Calculated properties

DFT (r2SCAN) run on tetragonal Bi4Li3K2 (I4/mmm) finished: volume per atom = 27.4 Å3/atom
DFT (r2SCAN) run on rock-salt SnTe finished: volume per atom = 32.3 Å3/atom; vs expt.: volume = 31.45 Å³/atom (diffraction)
DFT-PBEsol run on rock-salt LiH finished: volume per atom = 7.8 Å3/atom; vs expt.: volume = 8.16 Å³/atom (diffraction)
DFT (r2SCAN) run on Li2MnFe2O5 (P1) finished: volume per atom = 11.2 Å3/atom
r2SCAN+rVV10 run on triclinic ZnRb4O3 (P-1) finished: volume per atom = 21.8 Å3/atom
PET-MAD-S 1.6 (machine-learned potential) run on calcite-type ScBO3 (R-3c), at 4.5 GPa finished: volume per atom = 9.8 Å3/atom; vs expt.: ScBO3 (R-3c) at ambient pressure: volume = 9.93 Å³/atom (diffraction)
r2SCANh run on tetragonal YNaCl4 (I41/a) finished: volume per atom = 24.8 Å3/atom
r2SCAN+rVV10 run on orthorhombic AgCsSe (Pnma) finished: volume per atom = 40.9 Å3/atom
DFT (r2SCAN) run on hexagonal Nb3ScO6 (P63/mcm) finished: volume per atom = 11.9 Å3/atom
DFT (r2SCAN) run on orthorhombic Ca2Tl2O5 (Cmcm), no spin finished: volume per atom = 14.0 Å3/atom
DFT (r2SCAN) run on rhombohedral CsMgN9 (R-3) finished: volume per atom = 18.7 Å3/atom
r2SCAN+rVV10 run on tetragonal ZnRb2SiS4 (I-4) finished: volume per atom = 25.3 Å3/atom
DFT (r2SCAN) run on monoclinic NaOH·H2O (Cc) finished: volume per atom = 9.0 Å3/atom
DFT (r2SCAN) run on trigonal KP2N3F2 (P321) finished: volume per atom = 13.0 Å3/atom
DFT-PBE run on trigonal InSc2N3 (P-3m1) finished: volume per atom = 12.1 Å3/atom
DFT (r2SCAN) run on RbNbO2Br2 (Amm2) finished: volume per atom = 24.1 Å3/atom